Computed values

Fm-3m NaBr(110) on I4/mmm Ba2ZrS4(001) by r²SCAN+rVV10 → W_sep 0.399 J/m², shortest interatomic distance across the interface 2.75 Å, interface dipole potential 0.0802 eV
Sn(SO3)2 in P21/c by r2SCAN → effective electron mass at 15° to the a* axis 0.56 m_e, me*[010] 0.73 m_e, effective mass mn* for electrons 15° away from the c axis 2.1 m_e
Pd5S8 in F-43m, (311) surface by r2SCAN → surface energy σ 0.63 J/m²
ScZrNbSi3O12 in I41md by r²SCAN0 → cell volume per atom 10.4 A^3/atom
PdSbSnSr in Cmcm, no. 63 by r²SCAN+rVV10 → DOS at the Fermi level (SOC included) 0.44 per eV per atom
CrGa2InSe6 in C2/c, no. 15 by r2SCAN → energy above the convex hull 83 meV atom⁻¹, cohesive energy (E_coh) 3.34 eV atom⁻¹, crystallographic density Dx 5.45 g/cm^3
B1 magnesia by PBE0 → calculated minimum direct band gap 7.30 eV; vs experiment: band gap 7.83 eV
BiIn2LiSe2 in I-4m2, no. 119 by PBEsol → lowest zone-center optical phonon frequency (negative if imaginary) 22.59 1/cm
Sr5As2OSe in Cmc21 by r²SCAN+rVV10 → vibrational free energy at 50 K 25 meV atom⁻¹, vibrational free energy at 100 K 20 meV atom⁻¹, vibrational free energy at 200 K -4 meV atom⁻¹, vibrational free energy at 298 K -39 meV atom⁻¹, vibrational free energy at 600 K -190 meV atom⁻¹, vibrational free energy at 1000 K -449 meV atom⁻¹
TiMo in Cmmm, (010) surface by r2SCAN → surface energy σ 2.33 J/m²
Cd2CuO8P2 in P-1, no. 2 by r²SCAN and HSE06 → optical dielectric constant 2.99, phonon contribution to the static permittivity 4.13, index of refraction (n) 1.73, linear birefringence 0.097, reflectance in the transparent region below the gap 0.072, αel 15.7 Å³ per formula unit
defect chalcopyrite CdAl2Te4 in I-4 by r2SCAN → total magnetic moment per atom 0.00 μ_B/atom
amorphous Bi–Si–Nb–O (25.3 at.% Bi, 5.9 at.% Si, 5.5 at.% Nb and 63.4 at.% O) by r²SCAN+rVV10 (remark: a learned potential made the glass) → constant-volume specific heat (harmonic approximation, 500 K) 0.322 J/g·K, constant-volume specific heat (harmonic approximation, 600 K) 0.332 J/g·K
Mn5O12Si3 in Ia-3d, no. 230 by r2SCAN (remark: in the listed cell's axes, as a mean over any domains of the calculated C2/c structure) → elastic tensor component C11 233 GPa, elastic tensor component C12 114 GPa, elastic tensor component C13 114 GPa, elastic tensor component C33 233 GPa, elastic tensor component C44 55.1 GPa, elastic tensor component C66 55.1 GPa
W6Fe7 in R-3m, (0001) surface, slab: large by RPBE → COOH adsorption energy (RPBE) -1.77 eV, HCOO adsorption energy (RPBE) -2.14 eV, difference in adsorption energies ΔΔE_ads(COOH − HCOO) at the RPBE level 0.368 eV
C7H5Cl2N3 in P-1, no. 2 by r²SCAN+rVV10 shifted to the HSE06 gap → direct optical absorption onset E_onset at 1 μm⁻¹ 4.30 eV, calculated excess of the optical onset over the energy gap 0.26 eV, direct optical absorption onset E_onset at 10 μm⁻¹ 4.42 eV, optical absorption coefficient for vertical transitions at a wavelength of 589 nm 0.00 per μm, theoretical maximum power conversion efficiency of a 0.5 μm thick solar cell from direct absorption 0.0 %
Cs2Ba(O2)2 in I-42d by r2SCAN → elastic shear modulus 13.3 GPa, Young's modulus 34.8 GPa, Poisson's ratio 0.31, crystallographic density Dx 4.84 g/cm^3, bulk modulus 29.9 GPa, universal anisotropy 0.15
YNi4P2 in P42/mnm by r2SCAN → elastic shear modulus 84.9 GPa, Young's modulus 220 GPa, Poisson's ratio 0.30, crystallographic density Dx 7.19 g/cm^3, bulk modulus 182 GPa, universal anisotropy 0.18
strontium scandate in Cmcm, no. 63 by r2SCAN → band-gap shift per unit pressure -4.6 meV/GPa, calculated volumetric deformation potential of the energy gap 0.71 eV, calculated derivative of the smallest direct gap with respect to ln V 0.84 eV, bulk modulus 155 GPa
SrIn5Ga2 in Immm by r2SCAN → size of the Ga NMR quadrupolar coupling CQ 16.2 MHz, highest Ga NQR frequency 8.10 MHz
Al2S2Se2Zn in C2, no. 5 by GW (G₀W₀@r²SCAN) → calculated Eg 4.22 eV
B2LaO6Y in Pmc2_1, no. 26, (102) slab by r2SCAN (remark: may be polar) → surface energy σ 1.11 J/m²
SrCa7Mn5Ti3O24 in Cm by r²SCAN+U → fully spin-polarised energy range at the top of the valence band 0.06 eV, conduction band edge splitting ΔEc between spin channels 0.23 eV
Al4IrRh3 in P4/mmm, no. 123, external pressure of 5 GPa by PET-MAD-S 1.6 (machine-learned potential) → cell volume per atom 13.0 A^3/atom
β-NaFeO2-type lithium gallium sulfide, using the r²SCAN-relaxed structure by an optimally tuned hybrid with spin-orbit coupling → calculated minimum direct band gap 5.07 eV; vs experiment: optical gap 4.02 eV (at 80 K, from a Tauc plot of absorption, on a single crystal)
CoCrIr3 in P-1, no. 2 by r2SCAN → size of the Co NMR quadrupolar coupling CQ 31.6 MHz, highest Co NQR frequency 6.74 MHz
AgBaTe3Y in Cmcm, no. 63, Dy_Y defect, at the defect's most favorable μ limit by r²SCAN+rVV10 with HSE06 band edges → energy of defect formation with the Fermi level at the gap centre 0.05 eV
Ag2GdO4 in C2/c, no. 15 by HSE06 → calculated Eg 1.64 eV
AlN7Sc6 in R-3m, no. 166, Ge_N defect (site 1 of 4), x_Ge = 4.76% by HSE06 (remark: doubtful: the moment doesn't fit the electron count, so bands are partly filled on this k-mesh) → calculated energy gap between occupied and unoccupied states 0.000 eV, M_tot per cell 0.555 Bohr magnetons, highest spin moment of any atom 0.187 Bohr magnetons
lithium niobite in P6_3/mmc, no. 194, -3% uniaxial deformation along [11-20], cell otherwise fixed by r2SCAN → lowest zone-center optical phonon frequency (negative if imaginary) 73.87 1/cm, average electronic part of the relative permittivity 8.146, directionally averaged long-wavelength refractive index 2.854
Ba4In3 in C2/c, no. 15 by r2SCAN → calculated Eg 0.00 eV
CuInMgPt in F-43m, no. 216 by r2SCAN → ε″ (interband, 3 eV) 13, ε″ (interband, 5 eV) 6.0